Computed values

DFT-r2SCAN gives Ni (in the ferromagnetic phase) a volume of 10.5 Å³ per atom. Experiment gives Ni (Fm-3m) a volume of 10.94 Å³/atom (diffraction).
DFT-r2SCAN predicts that skutterudite Pt4NdGe12 has a volume of 19.0 Å³ per atom.
DFT-PBE predicts that MgMoN2 (P63/mmc) (+1% biaxial strain in the (0001) plane) has a volume of 10.1 Å³ per atom. As measured, unstrained MgMoN2 (P63/mmc) has a volume of 9.68 Å³/atom (298 K, diffraction).
r²SCAN+rVV10 gives BaLiP (#187) a volume of 25.1 Å³ per atom.
DFT-PBE predicts that rock-salt NaF (Fm-3m) has a volume of 13.0 Å³ per atom. Measurements on it find a volume of 12.44 Å³/atom (303 K, diffraction).
DFT-PBE gives WNbC2 (#62) a volume of 11.0 Å³ per atom.
r²SCAN+rVV10 gives D022-Ga3Ti a volume of 15.3 Å³ per atom. As measured, it has a volume of 15.67 Å³/atom (diffraction).
PET-OMAD-S+D3(BJ) (machine-learned potential) predicts that ZnNaAs (#129) has a volume of 18.8 Å³ per atom.
DFT-r2SCAN gives ZnMgO2 (#141) a volume of 9.5 Å³ per atom.
DFT-r2SCAN predicts that IrF3 (#167) has a volume of 12.2 Å³ per atom. In experiments on IrF3 (R-3c), the volume is 12.13 Å³/atom (diffraction).
DFT-r2SCAN gives Be2AuTi2 (#127) a volume of 13.2 Å³ per atom.
DFT-r2SCAN gives SnBaK2Te4 (#121) a volume of 38.2 Å³ per atom.
DFT-r2SCAN gives CaPtSi (P213) a volume of 21.3 Å³ per atom.
optB88-vdW gives sphalerite (ZnS) a volume of 20.4 Å³ per atom. In the lab, it shows a volume of 19.84 Å³/atom (diffraction).
DFT-r2SCAN gives Sn2PbGeS4 (#160) a volume of 24.5 Å³ per atom.
DFT-r2SCAN gives PbI2 (#194) a volume of 44.5 Å³ per atom. Experimentally, PbI2 (R-3m) has a volume of 41.84 Å³/atom (diffraction).